Computed values

| compound | symmetry | case | functional | remark | result |
|---|---|---|---|---|---|
| CdZn4Te4S | Imm2 | n-type carriers | HSE06 with spin–orbit coupling | - | (S²σ/τ)_max at T = 600 K subject to abs(S) ≥ 100 μV/K 3.9 ×10¹⁰ W/(m K² s); (S²σ/τ)_max at T = 900 K subject to abs(S) ≥ 100 μV/K 7.5 ×10¹⁰ W/(m K² s) |
| La8Ni2C | C2/m | - | r2SCAN | - | ρλ figure of merit along the worst transport axis 37.1 ×10⁻¹⁶ Ω m²; spin polarization P of the electric current 9 % |
| Na2PdH4 | I4/mmm | - | r2SCAN | - | pressure coefficient of the band gap dE_g/dP -34.1 meV/GPa; theoretical change in band gap per unit volumetric strain 0.81 eV; theoretical aV (lowest direct gap) -0.10 eV; bulk modulus −V(∂P/∂V) 23.6 GPa |
| Li4FeIrO6 | C2 | - | r2SCAN+U | - | energy above the hull (EAH) 18 meV atom⁻¹; density 5.73 g/cc; heat of formation with spin-orbit effects included -1.797 eV/atom |
| CsMg2P3O10 | Pbcn | - | a hybrid's calculation of manganese's light (HSE06 ΔSCF on r2SCAN+U's structure, scaled to measurement) | - | emission energy Eem of Mn²⁺ 1.837 eV |
| Sr2ZnWO6 | I4/m | - | r2SCAN | - | ΔHf -2.71 eV/atom |
| HgZn4Te5 | P3m1 | - | Stillinger-Weber (force field) | - | elastic stiffness coefficient c44 16.19 GPa; ν (Hill average) 0.332; polycrystalline longitudinal sound velocity 3.464 km/s; polycrystalline transverse sound velocity 1.736 km/s; Debye temperature from elastic wave velocities 187.8 K |
| Sr4Bi2O | I4mm | Se replacing Bi (Se_{Bi}) | a hydrogen-like model (on r2SCAN+rVV10's band mass) | a hydrogen-like estimate | HSE06 ionization energy of the deepest defect level, measured from the nearer band edge 0.01 eV; Se donor level below the conduction band minimum (HSE06) 0.01 eV |
| NiMn3Cm4O12 | P-1 | - | r2SCAN+U | - | Cm 5f orbital occupancy per atom 7.1; centre of the filled Cm 5f band with respect to the valence band maximum -1.85 eV; O 2p PDOS per atom integrated over occupied states 4.9; occupied O 2p band center relative to the valence band maximum -3.89 eV |
| Ag3AuZn4 | I4/mmm | - | r2SCAN | - | average volume of silver atoms by Bader partitioning 17.5 Å3; average volume of gold atoms by Bader partitioning 20.8 Å3; average volume of zinc atoms by Bader partitioning 12.7 Å3 |
| ZrSi5N8 | R-3m | - | AM05 | - | hole conductivity effective mass (directional harmonic mean) 0.638 m_e |
| PtMn3B2 | Fmm2 | - | r2SCAN | - | theoretical energy gap 0.00 eV |
| K2NiF4-type C2S | I4/mmm | Fe replacing Ca (Fe_{Ca}), Δμ at the growth limit of lowest defect ΔHf | r2SCAN with HSE06 band edges | - | ΔEf(q = +2) with the Fermi energy at the VBM -1.17 eV; ΔEf(q = +1) with the Fermi energy at the VBM -0.57 eV; ΔEf(q = 0) with the Fermi energy at the VBM 1.83 eV; ΔEf(q = -1) with the Fermi energy at the VBM 6.23 eV; ΔEf(q = -2) with the Fermi energy at the VBM 11.96 eV; ΔEf(q = -3) with the Fermi energy at the VBM 18.67 eV |
| Ag2Al2Se3S | C2 | (2 0 -1) slab, outermost layer Ag, subsurface S, from the bulk band edges | r2SCAN | - | surface ionization potential 5.89 eV |
| P63/mmc BN(0001) on C2/m Ga2O3(100) | - | - | r2SCAN+rVV10 | - | work per unit area to separate the interface into two free surfaces 0.39 J/m^2; shortest interatomic distance across the interface 2.99 Å; potential step due to the interface dipole -0.28 eV |
| VFeNiGa | I-4m2 | - | r2SCAN | - | Ga 4s PDOS per atom integrated over occupied states 1.2; gallium 4s band centre (filled states only, Fermi level at zero) -7.95 eV; Ga 4p PDOS per atom integrated over occupied states 2.8; gallium 4p band centre (filled states only, Fermi level at zero) -3.86 eV |